First-principles data

Sr2Cu2IrO5 (I4/mmm); r²SCAN; largest site-resolved magnetic moment 0.66 Bohr magnetons; magnetization 0.00 T; absolute spin polarisation at the Fermi level 0.00 %; energy by which FM order is favored over the best competing order -9 meV per magnetic atom
SrCoPd (P2<sub>1</sub>/m, #11); r²SCAN (remark: the magnetic order is undecided); largest site-resolved magnetic moment 2.09 Bohr magnetons; magnetization 0.34 T; absolute spin polarisation at the Fermi level 44 %; energy by which FM order is favored over the best competing order 0.0 meV per magnetic atom
Mn2SiO4 (Pnma); r²SCAN+U; largest site-resolved magnetic moment 4.26 Bohr magnetons; magnetization 0.00 T; energy by which FM order is favored over the best competing order -22.9 meV per magnetic atom [experimental value: ordered moment 5 μB (orthorhombic, for Mn, 4.2 K)]
ZnRuO<sub>4</sub> (P2/c, #13); r²SCAN; largest site-resolved magnetic moment 0.80 Bohr magnetons; magnetization 0.00 T; energy by which FM order is favored over the best competing order -47 meV per magnetic atom
InVF<sub>6</sub> (R-3, #148); r²SCAN (remark: the magnetic order is undecided); largest site-resolved magnetic moment 1.54 Bohr magnetons; magnetization 0.22 T; energy by which FM order is favored over the best competing order 0.0 meV per magnetic atom
GdTaN<sub>2</sub> (P6<sub>3</sub>/mmc, #194); r²SCAN (remark: the magnetic order is undecided); largest site-resolved magnetic moment 6.87 Bohr magnetons; magnetization 1.66 T; absolute spin polarisation at the Fermi level 88 %; energy by which FM order is favored over the best competing order 2 meV per magnetic atom
V<sub>8</sub>Ru<sub>4</sub>Pd<sub>3</sub> (I4/mmm, #139); r²SCAN (remark: the magnetic order is undecided); largest site-resolved magnetic moment 1.40 Bohr magnetons; magnetization 0.00 T; absolute spin polarisation at the Fermi level 0.00 %; energy by which FM order is favored over the best competing order -0.7 meV per magnetic atom
Ga<sub>2</sub>VO<sub>4</sub> (P4<sub>1</sub>22, #91); r²SCAN+U+rVV10; largest site-resolved magnetic moment 2.15 Bohr magnetons; magnetization 0.00 T; energy by which FM order is favored over the best competing order -183 meV per magnetic atom
Cs3YBiSb (Pmmm); r²SCAN (remark: the magnetic order is undecided); largest site-resolved magnetic moment 0.13 Bohr magnetons; magnetization 0.01 T; absolute spin polarisation at the Fermi level 54 %
Mo<sub>5</sub>Mn<sub>6</sub>Si<sub>8</sub> (Pnma, #62); r²SCAN (remark: the magnetic order is undecided); largest site-resolved magnetic moment 2.76 Bohr magnetons; magnetization 0.70 T; absolute spin polarisation at the Fermi level 0.00 %; energy by which FM order is favored over the best competing order 3 meV per magnetic atom
Y<sub>2</sub>Ge (P-62m, #189); PBEsol (remark: the magnetic order is undecided); largest site-resolved magnetic moment 0.16 Bohr magnetons; magnetization 0.00 T; absolute spin polarisation at the Fermi level 0.00 %; energy by which FM order is favored over the best competing order -1 meV per magnetic atom
CoPd<sub>3</sub> (P-6m2, #187); r²SCAN; largest site-resolved magnetic moment 2.28 Bohr magnetons; magnetization 0.63 T; absolute spin polarisation at the Fermi level 69 %; energy by which FM order is favored over the best competing order 17 meV per magnetic atom [experimental value: CoPd3 (alloy, Fm-3m): saturation moment per atom 0.85 μB (magnetic induction); CoPd3 (phase not stated): ordered moment 2 μB (for Co, neutron diffraction)]
W<sub>3</sub>O<sub>5</sub> (Pnma, #62); HSE06; largest site-resolved magnetic moment 0.40 Bohr magnetons; magnetization 0.00 T; energy by which FM order is favored over the best competing order -15 meV per magnetic atom
Co<sub>2</sub>ZnSi (Fm-3m, #225); r²SCAN; largest site-resolved magnetic moment 0.63 Bohr magnetons; magnetization 0.00 T; absolute spin polarisation at the Fermi level 0.00 %; energy by which FM order is favored over the best competing order -30 meV per magnetic atom
Li<sub>2</sub>Sc<sub>4</sub>HfV<sub>2</sub>N<sub>8</sub> (Pc, #7); r²SCAN; largest site-resolved magnetic moment 1.30 Bohr magnetons; magnetization 0.10 T; absolute spin polarisation at the Fermi level 10 %; energy by which FM order is favored over the best competing order -32 meV per magnetic atom
Fe<sub>3</sub>B<sub>4</sub> (Immm, #71); r²SCAN; largest site-resolved magnetic moment 1.82 Bohr magnetons; magnetization 0.00 T; absolute spin polarisation at the Fermi level 0.00 %; energy by which FM order is favored over the best competing order -12 meV per magnetic atom